Formula  Space group  System  Method  Remark  Result  lab value
ZrTe3  P21/m  -  rVV10  -  volume 30.6 Å³/atom  volume 28.95 Å³/atom (293 K, diffraction)
tetragonal La2P2Pd5  P4/mmm, #123  P_i[0] defect, 36-atom supercell, elemental reference states  DFT-r2SCAN  -  defect formation energy 0.20 eV  -
tetragonal BiPt8Sc2  P4/mmm, #123  -  DFT-r2SCAN  -  density of states within about 0.4 eV of the Fermi level 0.427 states/eV per atom  -
BiInS2  C2/m  -  r2SCAN+rVV10  -  absorption of a small sphere in water (400 to 700 nm) 7.8 μm²/μm³; absorption of a small sphere in water (700 to 1350 nm) 1.6 μm²/μm³  -
orthorhombic CuO4Pt3  Cmmm, #65  -  r2SCAN+rVV10  the magnetic order is undecided  largest atomic moment 0.43 μB; magnetisation 0.06 T; size of the spin polarisation at Fermi level 71 %; lead of parallel spins over the best other order 0.0 meV per magnetic atom  -
R-3m Bi2Te2S(0001) on Pnma CuSbS2(100)  -  -  r2SCAN+rVV10  -  work of separation 0.27 J/m²; shortest distance across 3.50 Å  -
monoclinic CaP2  P2_1/m, #11  -  MACE-MPA-0 (machine-learned potential)  without LO-TO splitting  top optical phonon 320 cm-1  -
orthorhombic As2LaNi  Cmcm, #63  -  DFT-r2SCAN  -  quadrupole coupling size (Ni) 8.70 MHz; highest NQR line (Ni) 4.43 MHz  -
orthorhombic Cd2OSe  Cmc2_1, #36  (110) face, 10.8-Å-thick slab  DFT-r2SCAN  doubtful: the cells may differ in a second way, such as a distortion that only some of them made, so their differences needn't come from the stated change  surface electron affinity 4.76 eV  -
tetragonal F2Mg  I4_1/amd, #141  T = 600 K  DFT-r2SCAN  -  lattice thermal conductivity (a) 8.3 W/(m K); lattice thermal conductivity (b) 8.3 W/(m K); lattice thermal conductivity (c) 4.6 W/(m K)  -
rhombohedral F6GaV  R-3, #148  -  r2SCAN with spin–orbit coupling  -  spin magnetisation 0.24 T  -
CsYCdI6  P312  -  DFT (LDA)  -  volume 46.1 Å³/atom  -
Fe2AlB2  P4/mbm  -  DFT-r2SCAN  -  bulk modulus 256 GPa  Fe2AlB2 (Cmmm): bulk modulus 162.4 GPa (298 K, mechanical resonance)
CsNaAu2  Pnma  -  DFT-r2SCAN  -  density 7.09 g/cm³; energy above competing phases 33 meV/atom; cohesive energy 2.48 eV/atom  -
monoclinic RuSc2Si2  C2/m, #12  -  DFT-r2SCAN  -  vibrational free energy (50 K) 45 meV/atom; vibrational free energy (100 K) 43 meV/atom; vibrational free energy (200 K) 31 meV/atom; vibrational free energy (298 K) 10 meV/atom; vibrational free energy (600 K) -97 meV/atom; vibrational free energy (1000 K) -296 meV/atom  -
GaBiSe2  C2/m  -  DFT-r2SCAN  -  highest zone-centre vibration of the computed cell 136.5 cm⁻¹  -
CuAgSc2S3Te  Cm  -  DFT-HSE06  -  energy of formation -1.17 eV/atom  -
rhombohedral COY2  R-3m, #166  -  DFT-r2SCAN  -  colour CIELAB (L*) 61; colour CIELAB (a*) -1; colour CIELAB (b*) 3; colour CIELAB (C*) 3  -
amorphous SiO2/largely crystalline HfO2 with a mixed oxide layer of 75% Zr and 25% Ce  -  -  r2SCAN with HSE06's opening  a learned potential made the glass  calculated slab gap 2.885 eV  -
TlInTiF6  Cm  -  r2SCAN+U  -  electrons per atom (filled shells, Tl 6s) 1.9; band centre from the valence band top (filled shells, Tl 6s) -2.89 eV; electrons per atom (filled shells, Tl 6p) 0.4; band centre from the valence band top (filled shells, Tl 6p) -3.64 eV; electrons per atom (filled shells, In 5s) 1.7; band centre from the valence band top (filled shells, In 5s) -0.83 eV  -
triclinic Cr2MnO6V  P1, #1  -  r2SCAN+U  -  effective density of valence states at 300 K 1.5e+20 per cm³; distance to the next valence band of its spin 0.52 eV; distance to the valence top of the other spin 0.89 eV  -
filled skutterudite LaRu4As12  Im-3  -  DFT-r2SCAN  -  bulk modulus 137 GPa  -
Ag5Zn6  Immm  -  DFT-r2SCAN  -  width of hyperbolic range 0.00 eV; mean interband ε2 from 800 to 2500 nm 41  -
monoclinic AgCl6Pa  C2/m, #12  -  r2SCAN+rVV10  -  nearest neighbours (Pa–Cl) 2.54 Å; nearest neighbours (Ag–Cl) 2.68 Å  -